Formula  Symmetry  Theory  Bulk modulus K [GPa]  observed
tetragonal CsPb2Br5  I4/mcm  HSE06+D3  19  bulk modulus = 11.5 GPa (tetragonal layered, high-pressure diffraction)
La2YInN  P4/mmm  r2SCAN+rVV10  78  -
Al2Cu2S2TeSe  Cm  GGA-PBEsol  69  -
MgCd2Ir9  Imm2  GGA-PBEsol  281  -
YBiO4  P2/c  GGA-PBEsol  132  -
Sc4MnRu5  P4/mmm  r²SCAN  158  -
AlGeO2N  Cc  r²SCAN  207  -
RaPtS2  Cmcm  r2SCAN+U  41  -
Tc2P3  C2/m  r²SCAN  195  -
ZrCoP  Pnma  r²SCAN  206  -
YWN3  Pmc21  r²SCAN  163  -
Ga3Al2N2P3  Cm  SevenNet-0 (machine-learned potential)  81  -
VPtGe  P21/m  PET-OMat-S (machine-learned potential)  169  -
TaOs4Al3  I4/mmm  r²SCAN  271  -
rock-salt lithium chloride  Fm-3m  r²SCAN  35  bulk modulus = 31.68 GPa (NaCl structure, 298 K, from single-crystal elastic constants)
perovskite potassium trifluorozincate  -  HSE  78  bulk modulus = 77.6 GPa (from measured elastic constants)